Computed values

With r²SCAN, we obtain for Nb<sub>6</sub>GaSb (Pm-3) a shear modulus of 60.8 GPa, an E of 163 GPa, a Poisson ratio (ν) of 0.34, a mass density of 8.70 g/cm3, a modulus of hydrostatic compression of 175 GPa and a universal anisotropy index A^U of 0.68.
Calculations on the (103) surface plane of PbFCl-type NdOCl (Cl-terminated, with NdO beneath) with r²SCAN (remark: 4f levels left out) yield a height of occupied surface states above the valence-band maximum (VBM) of 0.27 eV, a depth of empty surface states below the conduction band minimum of 0.32 eV and a directionally averaged tensile surface stress of 1.1 N/m.
Calculations on holes in beta-GaS (P63/mmc) with PBEsol on HSE06 bands yield a charge-carrier drift mobility μ at a temperature of 300 K of 62 cm²/Vs, a weighted mobility μ<sub>w</sub> at 300 K of 75 cm²/Vs, a diffusivity D (T = 300 K) of 1.6 cm²/s, a momentum relaxation time at 300 K of 20 fs, a relative contribution of the acoustic branches to electrical resistivity (nearest 5%) of 5 and a transport effective mass at 300 K of 0.56 mₑ.
Calculations on Zr<sub>6</sub>Co<sub>2</sub>Ag (Immm) with r²SCAN yield a bare intraband plasma frequency ħω_p of 1.72 eV, a lowest volume plasmon energy E<sub>p</sub> of 15.69 eV, a plasmonic figure of merit −ε′/ε″ at 633 nm of 0.12, an absorptance averaged over the solar spectrum in the opaque limit of 40 %, a daylight transmission at 10 nm thickness of 23 % and a hyperbolic spectral bandwidth Δ(ħω) of 0.00 eV.
With r²SCAN with HSE06 band edges, we obtain for a V_B center in rhombohedral KZn2(BO3)Cl2 (#155) a no. of unpaired electrons for defect charge +2 of 1, a no. of unpaired electrons for defect charge +1 of 0.00, a no. of unpaired electrons for defect charge 0 of 1, a no. of unpaired electrons for defect charge -1 of 0.00, a no. of unpaired electrons for defect charge -2 of 1 and a no. of unpaired electrons for defect charge -3 of 0.00.
Calculations on Sr2Ru2Ga3 (C2/m) with r²SCAN yield an elastic constant C<sub>46</sub> of 7.5 GPa.
Calculations on the (100) surface plane of Cu<sub>2</sub>CdIn<sub>2</sub>Se<sub>5</sub> (Cm) (CdSe-terminated, with In beneath) with r²SCAN+rVV10 yield a work function Φ of 3.32 eV.
Calculations on Li<sub>2</sub>CdCrCl<sub>6</sub> (P1) with HSE yield a maximum absolute local magnetic moment on Cr (atomic-sphere integration) of 3.47 μ_B.
With Eliashberg theory (on r²SCAN's linear response, with PBEsol's spin-orbit correction), we obtain for Sc<sub>4</sub>AsTe<sub>3</sub> (Cmmm) a Sommerfeld constant from r2SCAN with any spin-orbit coupling correction included of 13.82 mJ/(mol K²), a r2SCAN superconducting critical temperature from the anisotropic Eliashberg equations with any spin–orbit coupling (SOC) correction applied of 0.0 K, an electron-phonon coupling strength of 0.31, a superconducting critical temperature T<sub>c</sub> from the isotropic Eliashberg equations of 0.0 K, a r2SCAN λ⟨ω²⟩ with spin-orbit correction where applied of 107 meV² and a logarithmic moment ω<sub>log</sub> of the Eliashberg spectral function at the r2SCAN level, after any spin-orbit correction of 15.5 meV.
With r²SCAN+D3(BJ)-ATM, we obtain for TaO<sub>2</sub> (P2<sub>1</sub>/c) a computed E<sub>g</sub> of 0.28 eV. As measured, TaO2 (P42/mnm) has a band gap of 0.3 eV (film, spectroscopic ellipsometry).
Calculations on MgPdTeO<sub>6</sub> (P-31c) (at 300 kelvin) with r²SCAN yield a cutoff frequency for 50% of the phonon heat transport in 100 nm grains of 116 cm⁻¹ and a cutoff frequency for 90% of the phonon heat transport in 100 nm grains of 210 cm⁻¹.
Calculations on Sc<sub>2</sub>S<sub>3</sub> (R-3) with r²SCAN yield an average volume per atom of 21.8 Å³ per atom.
With r²SCAN, we obtain for PdCu<sub>5</sub> (C2/m) a number of electrons in occupied 4d states per Pd atom of 9.5, an E<sub>F</sub>-referenced center of mass of the occupied Pd 4d partial DOS of -3.15 eV, a number of electrons in occupied 3d states per Cu atom of 9.8 and an E<sub>F</sub>-referenced center of mass of the occupied Cu 3d partial DOS of -2.77 eV.
With HSE, we obtain for a Se-site vacancy (V<sub>Se</sub>) in LaBi<sub>3</sub>Se<sub>6</sub> (P2<sub>1</sub>/m) (2e site (0.57, 0.25, 0.4)) (remark: further charges may be stable) a trap level E<sub>t</sub> − E<sub>v</sub> (+2/0) of 0.74 eV, a trap depth E<sub>c</sub> − E<sub>t</sub> (+2/0) of 0.83 eV, a trap level E<sub>t</sub> − E<sub>v</sub> (0/-2) of 1.27 eV and a trap depth E<sub>c</sub> − E<sub>t</sub> (0/-2) of 0.30 eV.
Calculations on Mg<sub>4</sub>SnO<sub>5</sub> (I4) with MACE-MPA-0 (machine-learned potential) yield an average volume per atom of 11.9 Å³ per atom.
Calculations on CuTa<sub>3</sub>O<sub>8</sub> (P-1) with r²SCAN yield a mass density of 7.46 g/cm3, a formation energy ΔE<sub>cp</sub> relative to the most competing phases of 24 meV per atom and a cohesive energy of 6.95 eV atom⁻¹.
With r²SCAN, we obtain for Sc<sub>4</sub>PTeSe<sub>2</sub> (P2/m) a formation energy of -1.68 eV atom⁻¹.
With r²SCAN, we obtain for ordered TiGa<sub>0.75</sub>Al<sub>0.25</sub> (Pmmm) an energy below which phonons contribute half of the electrical resistivity at 77 K of 16 meV.
Calculations on βII-Li<sub>3</sub>VO<sub>4</sub> with r²SCAN+rVV10 yield a mass density of 2.73 g/cm3, a formation energy ΔE<sub>cp</sub> relative to the most competing phases of -151 meV per atom and a cohesive energy of 5.22 eV atom⁻¹.
Calculations on silicon aluminum potassium zirconium oxide glass (Al/(Si+Al+K+Zr) = 0.2, K/(Si+Al+K+Zr) = 0.13, Zr/(Si+Al+K+Zr) = 0.05) with r²SCAN (remark: a learned potential made the glass) yield a zero-frequency dielectric constant of 5.518.
With HSE, we obtain for PbAl<sub>2</sub>S<sub>4</sub> (Cccm) a computed E<sub>g</sub> of 3.48 eV.
Calculations on ordered In<sub>0.5</sub>Al<sub>0.5</sub>Se (P-1) (keeping the InAlS<sub>2</sub> lattice) with WC yield a computed E<sub>g</sub> of 0.00 eV.
With r²SCAN+U, we obtain for ZnV<sub>3</sub>(P<sub>2</sub>O<sub>7</sub>)<sub>2</sub> (P2<sub>1</sub>/c) a magnetic moment per atom of 0.00 Bohr magnetons per atom.
Calculations on a GeSe(100)/BaNiO3(10-10) stack with r²SCAN+rVV10 with HSE06 band edges yield a valence-band edge of GeSe above that of BaNiO<sub>3</sub> of 0.990 eV and a conduction-band edge of GeSe above that of BaNiO<sub>3</sub> of -0.875 eV.